r2SCAN meta-GGA run on Sc2AlTe (Cmcm) finished: average volume per atom = 23 Å^3/atom
r2SCAN meta-GGA run on Ti4VSe8 (C2/m) finished: average volume per atom = 21 Å^3/atom
r2SCAN+rVV10 run on PbGeS2 (P2_1/c) finished: average volume per atom = 24 Å^3/atom
TM run on C11b molybdenum digermanide, under uniaxial strain of +1.6% in the [110] direction finished: average volume per atom = 15 Å^3/atom; vs lab value: unstrained MoGe2 (Pnma): volume 15.65 Å³/atom (diffraction)
DFT (PBEsol) run on Ge3Sn2SeTe4 (Cm) (remark: doubtful: it relaxed to a cell whose proportions differ from the given one's by over 8%) finished: average volume per atom = 27 Å^3/atom
SevenNet-l3i5 (machine-learned potential) run on ScAlTe3 (R-3) finished: average volume per atom = 29 Å^3/atom
MACE-MPA-0 (a learned potential that was trained on PBE), at its own relaxed structure and not DFT's run on C15 Laves phase CeIr2 finished: average volume per atom = 19 Å^3/atom
DFT-LDA run on Al2PAs (P-4m2), 8 GPa finished: average volume per atom = 20 Å^3/atom
r2SCAN meta-GGA run on NaIrS2 (R-3m) finished: average volume per atom = 22 Å^3/atom
DFT (PBEsol) run on CuHg2GaSe4 (Cm) finished: average volume per atom = 25 Å^3/atom
r2SCAN meta-GGA run on Sc2TeSe (P6_3/mmc) finished: average volume per atom = 23 Å^3/atom
r2SCAN meta-GGA run on NiRhB (Fdd2) finished: average volume per atom = 11 Å^3/atom
SG4 run on hexagonal WSi2 (P6222) finished: average volume per atom = 13 Å^3/atom; vs lab value: WSi2 (I4/mmm): volume 13.48 Å³/atom (diffraction)
r2SCAN meta-GGA run on Ca5Si2N6 (C2/c) finished: average volume per atom = 14 Å^3/atom; vs lab value: Ca5Si2N6 (C2/m): volume 14.34 Å³/atom (293 K, diffraction)
MACE-MPA-0 (machine-learned potential) run on In3Al2N2As3 (R3m) finished: average volume per atom = 21 Å^3/atom
r2SCAN meta-GGA run on SrPt2GaSi (P4/nmm) finished: average volume per atom = 19 Å^3/atom
r2SCAN meta-GGA run on Ti6Sn2N (Fm-3m) finished: average volume per atom = 16 Å^3/atom
HSE06+D3(BJ) run on Ga2SeS (P3m1) finished: average volume per atom = 22 Å^3/atom
DFT (PBEsol) run on TiTaCo (Fmmm), +3% biaxial strain in the (010) plane finished: average volume per atom = 15 Å^3/atom
r2SCAN+D3(BJ) run on C6F15P (R-3), at 4.5 GPa finished: average volume per atom = 10 Å^3/atom; vs lab value: C6F15P (R-3) at ambient pressure: volume 12.85 Å³/atom (100 K, diffraction)
r2SCAN meta-GGA run on V3AlC2 (P6_3/mmc) finished: average volume per atom = 11 Å^3/atom
r2SCAN meta-GGA run on shandite-type Rh3Pb2Se2 finished: average volume per atom = 20 Å^3/atom
r2SCAN meta-GGA run on Mo6Co7 (R-3m) finished: average volume per atom = 13 Å^3/atom; vs lab value: volume 12.90 Å³/atom (diffraction)
DFT (PBEsol) run on In4NAs2Sb (Cm) finished: average volume per atom = 26 Å^3/atom